Q: What does CHGNet 0.3.0 (machine-learned potential) give for cubic perovskite SrVO$_{3}$ (+1% axial strain in the [110] direction)?
A: The volume is 12 Å³/atom.
In the lab, unstrained SrVO3 (Pm-3m) shows a volume of 11.32 Å³/atom (diffraction).

Task: estimate the r2SCAN+U result for BiCo3O8 [P21].
Answer: electron mass (at 14° from the normal to the bc plane) 13 m_e, electron mass (along b) 13 m_e and electron mass (at 14° from c) 29 m_e

Q: What does r²SCAN give for Ir$_{2}$Ga$_{2}$Sn [P-3m1, no. 164]?
A: The volume is 17 Å³/atom.

Q: What does r²SCAN give for Y4RuSe3 [Cmmm]?
A: The colour CIELAB (L*) is 67, the colour CIELAB (a*) is -7, the colour CIELAB (b*) is 1 and the colour CIELAB (C*) is 7.

Task: estimate the r2SCAN+U+rVV10 result for NaBiMnCl$_{6}$ [P-31c, no. 163].
Answer: energy of formation -1.5 eV/atom

Q: What does r²SCAN give for SmMnSi [P4/nmm, no. 129]?
A: The energy of formation is -0.7 eV/atom.

Q: What does r2SCAN+U give for RbMnHP$_{3}$O$_{10}$ [C2, no. 5]?
A: The energy above hull is 0.0 meV/atom and the density is 2.93 g/cm³.

Q: What does r²SCAN give for BeSiAs$_{2}$ [Pmc2$_{1}$, no. 26]?
A: The density is 4.11 g/cm³, the energy above competing phases is 16 meV/atom and the cohesive energy is 3.83 eV/atom.

Task: estimate the r2SCAN+rVV10 result for the (110) surface of Na3Ba2Th3F18 [Im-3m] (remark: may be polar).
Answer: surface energy 0.8 J/m2

Task: estimate the MS-B86bl result for ordered Mg$_{0.25}$Hg$_{0.75}$Se$_{0.25}$S$_{0.25}$Te$_{0.5}$ [Cm, no. 8].
Answer: volume 31 Å³/atom

Task: estimate the rev-vdW-DF2 result for a Zn$_\text{As}$ center (6-fold site) in α-As$_{2}$Te$_{3}$ (site fraction 1/12) (remark: doubtful).
Answer: substitution energy 0.0 eV

Task: estimate the r2SCAN shifted to the HSE06 gap + SOC result for ZnGa$_{2}$Te$_{4}$ [I-42m, no. 121].
Answer: refractive index at 589 nm (across c) 3.49 and refractive index at 589 nm (along c) 3.54